With WC, we obtain for Hf2Rh3 [I4/mmm, #139] an electronic DOS in a window of about ±0.2 eV centered on the Fermi energy of 0.587 states/eV per atom.
With HISS, we obtain for V2CSb [P63/mmc, #194] an electronic DOS in a window of about ±0.2 eV centered on the Fermi energy of 0.447 states/eV per atom.
Calculations on GeSi [Iba2] with r2SCAN yield an electronic DOS in a window of about ±0.2 eV centered on the Fermi energy of 0.070 states/eV per atom.
With PBEsol, we obtain for the (110) surface of Nb8Ir [I4/mmm] (6.8 Å film) an electronic DOS in a window of about ±0.2 eV centered on the Fermi energy of 1.070 states/eV per atom.
When unstrained Ag (Fm-3m) is measured, the plasma energy is 9 eV, the plasma energy is 9.2 eV (Drude fit with constant interband permittivity) and the plasma energy is 8.9 eV (Drude fit to optical data). With LDA, we obtain for 3C-Ag (-1.5% biaxial strain in the (111) plane) an electronic DOS in a window of about ±0.2 eV centered on the Fermi energy of 0.266 states/eV per atom, an avg. Fermi velocity vF of 14.10 10⁵ m/s, a free-carrier plasma energy averaged over all directions of 9.116 eV, an intraband plasma frequency ωp (E ∥ ab) of 9.144 eV, a Drude ħω_p (c-axis component) of 9.060 eV and a direction-averaged ρλ of 8.469 10⁻¹⁶ Ω m².
With rVV10, we obtain for FeB-type TiB (+2.4% biaxial strain in the (010) plane, other dimensions held) an electronic DOS in a window of about ±0.2 eV centered on the Fermi energy of 0.549 states/eV per atom, a strain energy Es of 18.80 meV/atom and an average of the two in-plane principal stresses (tension taken as positive) of 11.08 GPa.
Calculations on TaWMo2C4 [P3m1] with HSE06 yield an electronic DOS in a window of about ±0.2 eV centered on the Fermi energy of 0.255 states/eV per atom.
With rev-vdW-DF2, we obtain for Zr4CdGa [I422] (+1% uniaxial strain along [110]) an electronic DOS in a window of about ±0.2 eV centered on the Fermi energy of 1.077 states/eV per atom.
With v2-sregTM, we obtain for a (010) slab of CaAgGe2 (about 8 Å thick (on the ordered crystal's own axes), with Au for the outermost Ag) an electronic DOS in a window of about ±0.2 eV centered on the Fermi energy of 0.458 states/eV per atom.
With SOGGA, we obtain for SrNiPdSi [P-3m1] an electronic DOS in a window of about ±0.2 eV centered on the Fermi energy of 0.556 states/eV per atom and a ΔE relative to R3m of -0.18 meV/atom.
With vdW-DF3-opt1, we obtain for HfSnS2Te2 [P-3m1, #164] an electronic DOS in a window of about ±0.2 eV centered on the Fermi energy of 0.206 states/eV per atom.
With PBEsol, we obtain for GdPd2Si2 [I4/mmm, #139] (-4.5% uniaxial strain along [001], other dimensions held) an electronic DOS in a window of about ±0.2 eV centered on the Fermi energy of 0.471 states/eV per atom, a spin polarization ratio near the Fermi energy of -11.68 %, a highest spin moment of any atom of 7.002 μ_B, a strain energy Es of 26.63 meV/atom and a uniaxial tensile stress (negative in compression) of -11.71 GPa.
With r2SCAN+SOC, we obtain for Ca3MgGe6 [Pm, #6] an electronic DOS in a window of about ±0.2 eV centered on the Fermi energy of 0.152 states/eV per atom.
With r2SCAN, we obtain for antiperovskite Gd3AlC (-3.6% biaxial strain in the (001) plane) an electronic DOS in a window of about ±0.2 eV centered on the Fermi energy of 0.431 states/eV per atom, a spin polarization ratio near the Fermi energy of -17.90 %, a highest spin moment of any atom of 7.035 μ_B, a strain energy Es of 36.66 meV/atom and an average of the two in-plane principal stresses (tension taken as positive) of -7.263 GPa.
With r2SCAN+SOC, we obtain for TaTiWMo5 [I4mm, #107] an electronic DOS in a window of about ±0.2 eV centered on the Fermi energy of 0.515 states/eV per atom.
With rMS-RPBEl, we obtain for NbO [Pm-3m, #221] an electronic DOS in a window of about ±0.2 eV centered on the Fermi energy of 0.349 states/eV per atom.
With LDA, we obtain for TaAgZn6 [P4/mmm, #123] an electronic DOS in a window of about ±0.2 eV centered on the Fermi energy of 0.381 states/eV per atom.
As measured, Mn3Pt (phase not stated) has an ordered moment of 3 μB (for Mn, 77 K, atomically ordered). Calculations on Mn3Pt [Pm-3n, #223] with LAK yield an electronic DOS in a window of about ±0.2 eV centered on the Fermi energy of 0.667 states/eV per atom, a spin polarization ratio near the Fermi energy of -57.77 % and a highest spin moment of any atom of 3.945 μ_B.
Calculations on Mg3Ir2RhSn3 [P-62m, #189] with PBEsol yield an electronic DOS in a window of about ±0.2 eV centered on the Fermi energy of 0.472 states/eV per atom, a Voigt–Reuss–Hill shear modulus of 51.09 GPa, a Hill Young's modulus EH of 134.3 GPa, an elastic stiffness constant C11 of 220.5 GPa, an elastic stiffness constant C12 of 109.9 GPa and an elastic stiffness constant C13 of 90.58 GPa.
Calculations on Cu2Pb2PBi3 [C2, #5] with HSE06 yield an electronic DOS in a window of about ±0.2 eV centered on the Fermi energy of 0.160 states/eV per atom.
Calculations on Mg2LaAu2Ga2 [R-3m, #166] (on the lattice of Mg2HfAu2Ga2) with PBEsol yield an electronic DOS in a window of about ±0.2 eV centered on the Fermi energy of 0.554 states/eV per atom.
Calculations on trigonal BaSi2 with TPSS yield an electronic DOS in a window of about ±0.2 eV centered on the Fermi energy of 0.346 states/eV per atom and an avg. Fermi velocity vF of 5.912 10⁵ m/s.
With LDA, we obtain for ScHfPtPd [F-43m, #216] an electronic DOS in a window of about ±0.2 eV centered on the Fermi energy of 0.834 states/eV per atom and an avg. Fermi velocity vF of 4.786 10⁵ m/s.
With PBEsol, we obtain for Co2Pt4AuCu [P4mm, #99] (+1.5% biaxial strain in the (110) plane) an electronic DOS in a window of about ±0.2 eV centered on the Fermi energy of 0.885 states/eV per atom, a spin polarization ratio near the Fermi energy of -47.04 %, a highest spin moment of any atom of 1.970 μ_B, a strain energy Es of 4.655 meV/atom and an average of the two in-plane principal stresses (tension taken as positive) of 3.416 GPa.
Calculations on Mo3Pt3Co2 [Pmm2, #25] (+3% shear strain between [001] and [100]) with rMS-RPBEl yield an electronic DOS in a window of about ±0.2 eV centered on the Fermi energy of 0.801 states/eV per atom, a spin polarization ratio near the Fermi energy of -15.35 % and a highest spin moment of any atom of 1.706 μ_B.
Calculations on the (0 1 0) facet of Fe4Ni5 [Immm, #71] (17.6 Å film) with r2SCAN yield an electronic DOS in a window of about ±0.2 eV centered on the Fermi energy of 0.763 states/eV per atom, a spin polarization ratio near the Fermi energy of -59.07 % and a highest spin moment of any atom of 3.181 μ_B.
With PBEsol, we obtain for TaAlB4 [P6/mmm, #191] an electronic DOS in a window of about ±0.2 eV centered on the Fermi energy of 0.132 states/eV per atom, a Voigt–Reuss–Hill shear modulus of 182.8 GPa, a Hill Young's modulus EH of 433.4 GPa, an elastic stiffness constant C11 of 656.7 GPa, an elastic stiffness constant C12 of 110.0 GPa and an elastic stiffness constant C13 of 39.63 GPa.
Calculations on NiSnTe2 [R-3m, #166] with LDA yield an electronic DOS in a window of about ±0.2 eV centered on the Fermi energy of 0.687 states/eV per atom and an avg. Fermi velocity vF of 6.660 10⁵ m/s.
With PBEsol, we obtain for PtPdHgIn [Pmmm] (at 12 GPa) an electronic DOS in a window of about ±0.2 eV centered on the Fermi energy of 0.421 states/eV per atom and an avg. Fermi velocity vF of 6.726 10⁵ m/s.
Calculations on MoCo5 [Cmmm, #65] (+3% biaxial strain in the (100) plane) with PBEsol yield an electronic DOS in a window of about ±0.2 eV centered on the Fermi energy of 1.305 states/eV per atom, a spin polarization ratio near the Fermi energy of -28.86 %, a highest spin moment of any atom of 1.194 μ_B, a strain energy Es of 17.15 meV/atom and an average of the two in-plane principal stresses (tension taken as positive) of 8.068 GPa.
With HSE06, we obtain for YNiC2 [Amm2, #38] an electronic DOS in a window of about ±0.2 eV centered on the Fermi energy of 0.178 states/eV per atom and an avg. Fermi velocity vF of 5.832 10⁵ m/s.
Calculations on BaCuAs2 [Cmcm, #63] (-0.5% biaxial strain in the (001) plane) with TM yield an electronic DOS in a window of about ±0.2 eV centered on the Fermi energy of 0.333 states/eV per atom.